Simulation summary

CuBC4N4 (P-43m), -3% uniaxial strain along [001] / DFT-HSE06 / theoretical direct band gap: 4.906 eV / strain energy Es: 0.673 meV atom⁻¹ / stress along the uniaxial loading direction (positive for tension): -0.460 GPa
2H-WSe2 (P6_3/mmc), +2.25% biaxial strain in the (0001) plane, other dimensions held / HSE06+D3(BJ) / theoretical direct band gap: 1.652 eV; vs experimental value: unstrained WSe2 (P63/mmc): smallest direct gap = 1.62 eV (300 K, piezoreflectance)
Ga3Al5PAs7 (Pm), +0.8% uniaxial strain along [001] / DFT-PBEsol / theoretical direct band gap: 1.002 eV
SnSi7 (tin silicide) (I-42m), -1% biaxial strain in the (001) plane / DFT-r2SCAN / theoretical direct band gap: 0.852 eV